DFT results

Calculations on tetragonal cesium scandium iodide CsScI₄ (I4₁/a) with HSE06 yield a computed smallest direct band-gap energy Eg,dir of 3.99 eV.

Calculations on rhombohedral ordered Ta₀.₇₅Nb₀.₂₅C (R3̄m) with r2SCAN yield a crystallographic density Dx of 12.73 g/cm^3, a crystal binding energy relative to isolated atoms of 8.27 eV per atom and an electronic density of states at the Fermi level N(EF) of 0.32 per eV per atom.

Calculations on cubic magnesium scandium sulfide MgSc₂S₄ (Fd3̄m) with r2SCAN yield a computed smallest direct band-gap energy Eg,dir of 1.99 eV. Measurements on it find a band gap of 3.0 eV (powder, 300 K, optical).

With r2SCAN, we obtain for monoclinic BiAsTeS₂ (P2₁/c) a volume per atom of 29 Å3/atom.

Calculations on tetragonal sodium nickel vanadium sulfide NaNi₂VS₄ (P4̄2m) with r2SCAN yield a volume per atom of 23 Å3/atom.

Calculations on trigonal lithium zirconium nitride Li₂ZrN₂ (P3̄m1) ((0001)-plane biaxial strain: +0.8%) with r2SCAN yield a volume per atom of 10 Å3/atom.

Calculations on a 2D sheet of trigonal beryllium chloride BeCl₂ (P3̄m1) (layer number N = 1) with r²SCAN+D4 yield a CBM depth below vacuum of 1.4 eV.

With r²SCAN+rVV10, we obtain for rhombohedral calcium tin selenide CaSnSe₂ (R3̄m) a crystallographic density Dx of 4.91 g/cm^3, a decomposition energy (negative if stable) of 73 meV atom⁻¹ and a crystal binding energy relative to isolated atoms of 4.11 eV per atom.